Simulation summary

- cubic Th4SbTe3 (space group Im-3m): r2SCAN formation energy -1.2 eV per atom
- KCdCO3F (space group P-6m2): PBE (remark: doubtful) total (electronic + ionic) dielectric constant 14
- cubic SnIr2Te4 (space group Fd-3m): r2SCAN+rVV10 net magnetization 0.0 μB/atom
- cubic Cu2O (space group Pn-3m), +1% isotropic strain within the (001) plane: HSEsol theoretical electronic band gap 2.0 eV [measured: unstrained Cu2O (cuprite, Pn-3m): band gap 2.0 eV]
- orthorhombic U2BC2 (space group Cmcm): r2SCAN formation energy -0.4 eV per atom
- orthorhombic Mg3Cu2Sn3 (space group Imm2): r2SCAN, from the optical spectrum plasma frequency of the conduction electrons 5.73 eV
- monoclinic CaMoO3 (space group P2_1/c): r2SCAN+U K0 181 GPa
- Zr6CoAlSb (space group P-62m): r2SCAN near-Fermi-level density of states (DOS, window half-width ≈ 0.4 eV) 0.832 states/eV per atom
- gamma-GaSe, 2D sheet, 2 monolayers: r2SCAN+D3(BJ) cleavage energy 0.3 J m⁻²
- rhombohedral Li5Ta5W3O24 (space group R3): r2SCAN, of the electrons alone, at long wavelengths refractive index 2.221, birefringence Δn 0.003
- hexagonal CdSe, 4 GPa: rSCAN harmonic mean of the directional hole effective masses 0.272 mₑ [measured: CdSe (P63mc) at ambient pressure: hole mass 0.6 m_e]
- monoclinic LiNH2O3 (space group P2_1/c), 2D sheet, 2 monolayers: HSE06@PBE surface ionization potential (IP) 6.9 eV
- Ti2AlC MAX phase (space group P63/mmc), +1.5% biaxial strain in the (0001) plane: r2SCAN atomic volume 14 Å3/atom
- tetragonal B2PSb (space group P-4m2), 6 GPa: PBEsol relative change in volume ΔV/V0 -4.090 %
- rhombohedral NiGeF6 (space group R-3): r2SCAN+U fit to orders, Monte Carlo antiferromagnetic ordering temperature T_N by total-energy mapping 2 K
- BeBrCl (space group Cmc21): HSE06+D3 theoretical minimum direct band gap 7.16 eV, crystallographic density Dx 3.15 g/cm^3
- hexagonal ReB2 (space group P63/mmc), +0.5% uniaxial strain along [0001]: PBEsol average Poisson strain -0.072 %
- KO3Cl phase II: PBE0 theoretical electronic band gap 7.6 eV [measured: KO3Cl (P21/m): band gap 8.0 eV (reflection and photoemission yield spectra)]
- B2 YPd: r2SCAN K0 97 GPa
- orthorhombic Al3PSb2 (space group Imm2), same cell size and shape as Ga3PSb2: PBEsol mean NN distance 2.456 Å, mean bond length between the Al site and its 4 nearest neighbours 2.552 Å
- BaCO3 (space group R3m), +4.5% uniaxial strain along [0001]: r2SCAN atomic volume 15 Å3/atom [measured: unstrained BaCO3 (Pnma): volume 15.23 Å³/atom (298 K, diffraction)]
- Ti3AuN (space group Pm-3m): PBEsol theoretical electronic band gap 0.0 eV
- cubic ZnS: PBEsol theoretical minimum direct energy gap 2.087 eV [measured: band gap 3.68 eV (cubic, 298 K)]
- hexagonal GdNbN2 (space group P6_3/mmc): r2SCAN crystallographic density Dx 9.28 g/cm^3, formation energy ΔEcp relative to the most competing phases 11 meV/atom, cohesive energy per atom 6.56 eV per atom, DOS at EF 0.02 per eV per atom
- tetragonal Li2BeAs (space group P4/nmm): r2SCAN atomic volume 17 Å3/atom
- triclinic RbAu(IO3)4 (space group P1): at 0 K, r2SCAN maximum clamped Pockels coefficient r^S 12.70 pm/V, maximum n³r (clamped) 103.2 pm/V, best-direction ratio of clamped n³r to the dielectric constant along the field 12.64 pm/V
- TaNbO2Br4 (space group P1): r2SCAN+D4 crystallographic density Dx 5.61 g/cm^3, formation energy ΔEcp relative to the most competing phases 20 meV/atom
- monoclinic Na2MgGeS4 (space group Pc), start: r²SCAN: G0W0 from r2SCAN minimum direct band gap Eg (G0W0 on r2SCAN) 4.59 eV, r2SCAN-based G0W0 direct–fundamental gap difference 0.00 eV
- tetragonal AgInI4 (space group I-4): r2SCAN formation energy -0.5 eV per atom
- tetragonal PdAl5 (space group I4/mcm): r2SCAN crystallographic density Dx 3.98 g/cm^3, formation energy ΔEcp relative to the most competing phases 30 meV/atom, cohesive energy per atom 3.98 eV per atom, DOS at EF 0.20 per eV per atom
- D019 VCo3: PBE G 138 GPa, elastic modulus 349 GPa
- monoclinic CsBaScBr6 (space group P2_1): DD-r2SCANH with spin-orbit coupling theoretical electronic band gap 5.9 eV